- BaBiLi (P-6m2): DFT-HSE06 calculated smallest direct band-gap energy E_g,dir 0.88 eV
- strontium diiodide (Pnma): DFT-HSE06 calculated smallest direct band-gap energy E_g,dir 4.70 eV
- AlLi2Na3O8Si2 (Cmce): DFT-HSE06 calculated smallest direct band-gap energy E_g,dir 5.97 eV
- BS3Tl3 (P21/m): DFT-HSE06 calculated smallest direct band-gap energy E_g,dir 1.83 eV
- La2MoO6 (Fm-3m): DFT-PBE calculated smallest direct band-gap energy E_g,dir 2.22 eV; vs measured: La2MoO6 (I-42m): band gap = 3.65 eV (powder, absorption edge from reflection spectrum)
- Ba2CaCrO6 (Fm-3m): DFT-r2SCAN calculated smallest direct band-gap energy E_g,dir 0.77 eV
- perovskite thallium manganese trifluoride: DFT-HSE06 calculated smallest direct band-gap energy E_g,dir 4.53 eV, crystallographic density D_x 6.74 g/cm^3; vs measured: density = 6.79 g/cm³ (cubic perovskite)
- Bi5Ca4Li7 (I-4): DFT-HSE06 calculated smallest direct band-gap energy E_g,dir 1.76 eV